At the PBEsol+DMFT at 600 K with a fixed double counting, paramagnetic level, D019 Co3Pt (P63/mmc) (double counting: fixed, bands: pbesol, kelvin: 600) shows a paramagnet's gap by DMFT of 0.0 eV, a mass enhancement by DMFT of 2.30, an electronic heat capacity coefficient γ by DMFT, per formula unit of 75.3 mJ/(mol K²), a paramagnet's largest lasting local moment along one axis by DMFT of 1.00 μB and a largest instantaneous local moment along one axis by DMFT of 1.69 μB. At the PBEsol+DMFT at 600 K with a fixed double counting, paramagnetic level, Fe2AlSi (P21) (double counting: fixed, bands: pbesol, kelvin: 600) shows a paramagnet's gap by DMFT of 0.0 eV, a mass enhancement by DMFT of 1.85, an electronic heat capacity coefficient γ by DMFT, per formula unit of 25.4 mJ/(mol K²), a paramagnet's largest lasting local moment along one axis by DMFT of 0.65 μB and a largest instantaneous local moment along one axis by DMFT of 1.77 μB. According to r2SCAN+DMFT at 600 K with a fixed double counting, paramagnetic, Sr3LaFe4Zn4As8 (P4mm) (double counting: fixed, bands: r2scan, kelvin: 600) has a paramagnet's gap by DMFT of 0.0 eV, a paramagnet's largest lasting local moment along one axis by DMFT of 1.13 μB and a largest instantaneous local moment along one axis by DMFT of 2.13 μB. Experimentally, CrSe2 (1H (trigonal prismatic) monolayer, P63/mmc) has a band gap of 0.75 eV (monolayer, film, nanostructure, scanning tunneling spectroscopy). According to PBEsol+DMFT at 600 K with J = 0.25 eV and a fixed double counting, paramagnetic, 1T-CrSe2 (j: 0.25, double counting: fixed, bands: pbesol, kelvin: 600) has a paramagnet's gap by DMFT of 0.0 eV, a mass enhancement by DMFT of 1.98, an electronic heat capacity coefficient γ by DMFT, per formula unit of 18.4 mJ/(mol K²), a paramagnet's largest lasting local moment along one axis by DMFT of 1.11 μB and a largest instantaneous local moment along one axis by DMFT of 2.04 μB. According to PBEsol+DMFT at 600 K with a fixed double counting, paramagnetic, NbMnGe (P-62m) (double counting: fixed, bands: pbesol, kelvin: 600) has a paramagnet's gap by DMFT of 0.0 eV, a mass enhancement by DMFT of 3.19, an electronic heat capacity coefficient γ by DMFT, per formula unit of 24.6 mJ/(mol K²), a paramagnet's largest lasting local moment along one axis by DMFT of 1.53 μB and a largest instantaneous local moment along one axis by DMFT of 2.45 μB. At the r2SCAN+DMFT at 600 K with a fixed double counting, paramagnetic level, Co2Cu3 (R-3m) (double counting: fixed, bands: r2scan, kelvin: 600) shows a paramagnet's gap by DMFT of 0.0 eV, a paramagnet's largest lasting local moment along one axis by DMFT of 0.63 μB and a largest instantaneous local moment along one axis by DMFT of 1.54 μB. At the r2SCAN+DMFT at 600 K with a fixed double counting, paramagnetic level, FeCoNi2B2 (P-42m) (double counting: fixed, bands: r2scan, kelvin: 600) shows a paramagnet's gap by DMFT of 0.0 eV, a paramagnet's largest lasting local moment along one axis by DMFT of 0.86 μB and a largest instantaneous local moment along one axis by DMFT of 1.91 μB. According to r2SCAN+DMFT at 600 K with a fixed double counting, paramagnetic, Mn2CuBe7Al2 (R-3m) (double counting: fixed, bands: r2scan, kelvin: 600) has a paramagnet's gap by DMFT of 0.0 eV, a paramagnet's largest lasting local moment along one axis by DMFT of 0.95 μB and a largest instantaneous local moment along one axis by DMFT of 2.18 μB. According to PBEsol+DMFT at 600 K, paramagnetic, monoclinic Tc2Nb4O15 (No. 15) (double counting: following, bands: pbesol, kelvin: 600) has a paramagnet's gap by DMFT of 0.0 eV, a mass enhancement by DMFT of 1.39, an electronic heat capacity coefficient γ by DMFT, per formula unit of 18.8 mJ/(mol K²), a paramagnet's largest lasting local moment along one axis by DMFT of 0.40 μB and a largest instantaneous local moment along one axis by DMFT of 1.80 μB. According to r2SCAN+DMFT at 600 K with a fixed double counting, paramagnetic, cubic CoBa2H6 (No. 225) (double counting: fixed, kelvin: 600) has a paramagnet's gap by DMFT of 0.0 eV and a mass enhancement by DMFT of 1.33. According to PBEsol+DMFT at 600 K with a fixed double counting, paramagnetic, orthorhombic WVHf (No. 74) has a paramagnet's gap by DMFT of 0.0 eV, a mass enhancement by DMFT of 1.10, an electronic heat capacity coefficient γ by DMFT, per formula unit of 11.9 mJ/(mol K²), a largest instantaneous local moment along one axis by DMFT of 1.86 μB and a paramagnet's largest lasting local moment along one axis by DMFT of 0.30 μB. At the r2SCAN+DMFT at 600 K with U = 6 eV, J = 0.98 eV and a fixed double counting, paramagnetic level, cubic Laves phase Cr2Hf (u: 6.0, j: 0.98, double counting: fixed, bands: r2scan, kelvin: 600) shows a paramagnet's gap by DMFT of 0.0 eV, a paramagnet's largest lasting local moment along one axis by DMFT of 0.32 μB and a largest instantaneous local moment along one axis by DMFT of 2.37 μB.